{"compound": "orthorhombic Ca3N3V", "space_group": "No. 63", "method": "r²SCAN", "magnetic moment per atom [μB per atom]": 0.0}
{"compound": "TiRh2", "space_group": "Cmmm", "method": "rSCAN", "remark": "doubtful: it includes the strain energy of another functional's geometry", "E_f [eV atom⁻¹]": -0.8}
{"compound": "tetragonal CoGe2Hf", "space_group": "No. 129", "method": "r²SCAN", "E_f [eV atom⁻¹]": -0.4}
{"compound": "hexagonal GaN3Ti4", "space_group": "No. 194", "method": "r²SCAN", "interband ε2 at 3 eV": 9.6, "interband ε2 at 5 eV": 9.5}
{"compound": "hexagonal InMg2Ni3", "space_group": "No. 194", "method": "r²SCAN", "L*": 78, "color coordinate a*": 5, "CIE b*": 7, "colour coordinate C* (CIELAB)": 9}
{"compound": "trigonal Ba2Cr2F11Y", "space_group": "No. 145", "method": "r2SCAN+U", "main component Vzz of the EFG tensor at Y [×10²¹ V/m²]": -8.13, "ηQ(Y)": 0.40}
{"compound": "hexagonal AsCuSr", "space_group": "No. 194", "system": "O-for-As substitution (O_As), in the growth regime where the defect forms most readily", "method": "r2SCAN with HSE06 band edges", "formation energy in the +1 charge state with the Fermi level at the valence band maximum [eV]": 3.36, "formation energy in the 0 charge state with the Fermi level at the valence band maximum [eV]": 3.40, "formation energy in the -1 charge state with the Fermi level at the valence band maximum [eV]": 3.76}
{"compound": "CuAu-ordered GaAs0.5P0.5", "space_group": "No. 115", "system": "As self-interstitial (As_i)", "method": "HSE", "ε(−/0) − Ev [eV]": 1.02, "Ec − ε(−/0) [eV]": 0.87}
{"compound": "orthorhombic B4CrTi", "space_group": "No. 55", "method": "r²SCAN", "cell volume per atom [Å³ per atom]": 8}
{"compound": "hexagonal Co3Ni3Pt", "space_group": "No. 176", "method": "r²SCAN", "3d orbital population per Co atom (occupied states)": 7.7, "barycentre of the filled part of the Co 3d band referenced to the Fermi energy [eV]": -2.92, "3d orbital population per Ni atom (occupied states)": 8.8, "barycentre of the filled part of the Ni 3d band referenced to the Fermi energy [eV]": -2.34, "5d orbital population per Pt atom (occupied states)": 9.0, "barycentre of the filled part of the Pt 5d band referenced to the Fermi energy [eV]": -4.44}
{"compound": "orthorhombic ordered Mg0.5Zn0.5Se", "space_group": "No. 31", "system": "Al-for-Zn substitution (Al_Zn), in the growth regime where the defect forms most readily", "method": "r2SCAN+rVV10 with HSE06 band edges", "formation energy with the Fermi level at midgap [eV]": -0.34}
{"compound": "Ge6SiC", "space_group": "Cm", "method": "r²SCAN", "cell volume per atom [Å³ per atom]": 19}
{"compound": "MgZnAl2Sb2Te2", "space_group": "P3m1", "method": "r²SCAN", "E_f [eV atom⁻¹]": -0.4}
{"compound": "orthorhombic HfO5Y2", "space_group": "No. 62", "method": "r2SCAN + SOC", "hole-band spin splitting [meV]": 0.00, "spin-splitting parameter α of the valence band [eV Å]": 0.00, "conduction-band spin splitting Δc [meV]": 0.00, "CB spin-splitting coefficient α [eV Å]": 0.00}
{"compound": "YRh2Sn", "space_group": "I4/mmm", "method": "r²SCAN", "abs. cross section per particle volume (small sphere in water, 400–700 nm) [μm²/μm³]": 15, "abs. cross section per particle volume (small sphere in water, 700–1350 nm) [μm²/μm³]": 4.6}
{"compound": "InCrO3", "space_group": "Pnma", "method": "r2SCAN+U", "remark": "without LO-TO splitting", "highest Γ-point phonon frequency [cm⁻¹]": 690}
{"compound": "MgZnO2", "space_group": "P3m1", "system": "Li on Mg's site", "method": "r2SCAN with HSE06 band edges", "remark": "further charges may be stable", "ε(−/0) − Ev [eV]": 0.96, "Ec − ε(−/0) [eV]": 2.57}
{"compound": "rhombohedral O7Pb3Si2", "space_group": "No. 167", "method": "r²SCAN", "E_f [eV atom⁻¹]": -2.2}
{"compound": "monoclinic Bi4BrI3Se4", "space_group": "No. 8", "method": "TASK", "calculated band gap [eV]": 2.3}
{"compound": "brownmillerite-type Ca2Al2O5(010) with a TiO2(101) [I4_1/amd] overlayer", "method": "r2SCAN+rVV10 with HSE06 band edges", "ΔEv (TiO2 relative to Ca2Al2O5) [eV]": -0.858, "ΔEc (TiO2 relative to Ca2Al2O5) [eV]": -2.55}
{"compound": "cubic Al2ScY", "space_group": "No. 225", "method": "r²SCAN", "abs. cross section per particle volume (small sphere in water, 400–700 nm) [μm²/μm³]": 13, "abs. cross section per particle volume (small sphere in water, 700–1350 nm) [μm²/μm³]": 3.0}
{"compound": "orthorhombic Al6CuFe5", "space_group": "No. 65", "method": "r²SCAN", "elastic stiffness constant C44 [GPa]": 96.6, "elastic stiffness constant C55 [GPa]": 104, "elastic stiffness constant C66 [GPa]": 138}
{"compound": "MgSc2I6", "space_group": "C2/m", "method": "r2SCAN+rVV10", "effective electron mass in the b direction [m₀]": 0.61}
{"compound": "CaF2", "space_group": "Fm-3m", "method": "OFR2", "G (polycrystalline average) [GPa]": 44.1, "isotropic Young's modulus [GPa]": 114, "ν_iso": 0.292, "elastic constant C11 [GPa]": 172, "elastic constant C12 [GPa]": 50.8, "elastic constant C13 [GPa]": 50.8, "measured": "shear modulus = 42.5 GPa (fluorite), Young's modulus = 110 GPa, Poisson's ratio = 0.29 (fluorite, isotropic polycrystal average), C11 = 164.2 GPa (298 K, adiabatic), C12 = 44.8 GPa (single crystal)"}
{"compound": "hexagonal NiSb2Zr6", "space_group": "No. 189", "method": "r²SCAN", "interband ε2 at 3 eV": 13, "interband ε2 at 5 eV": 9.5}
{"compound": "monoclinic As4B3In2Sb", "space_group": "No. 8", "method": "GGA-PBEsol", "remark": "without LO-TO splitting", "highest Γ-point phonon frequency [cm⁻¹]": 608}
{"compound": "tetragonal F6Mg2NaTl", "space_group": "No. 123", "method": "r²SCAN", "conduction-band effective mass [m₀]": 0.62}
{"compound": "tetragonal GeLaSi", "space_group": "No. 109", "method": "r²SCAN", "elastic shear modulus [GPa]": 25, "Young's modulus [GPa]": 68}
{"compound": "hexagonal C2PV3", "space_group": "No. 194", "method": "r²SCAN", "cell volume per atom [Å³ per atom]": 10}
{"compound": "hexagonal B4Ti3Zn", "space_group": "No. 187", "method": "r²SCAN", "magnetic moment per atom [μB per atom]": 0.0}
{"compound": "orthorhombic HfNi4Sc2Si4", "space_group": "No. 71", "method": "r²SCAN", "ωp [eV]": 2.77, "vF,rms [×10⁵ m/s]": 2.57, "product of resistivity and mean free path [×10⁻¹⁶ Ω m²]": 19.2, "ħω_p,min [eV]": 2.26, "Drude plasma energy (maximum over directions) [eV]": 3.43, "ρ × λ (best axis) [×10⁻¹⁶ Ω m²]": 14.6}
{"compound": "tetragonal AgCuY2", "space_group": "No. 123", "method": "r²SCAN", "reflectivity (450 nm) [%]": 37, "reflectivity (550 nm) [%]": 41, "reflectivity (633 nm) [%]": 50, "reflectivity (650 nm) [%]": 53}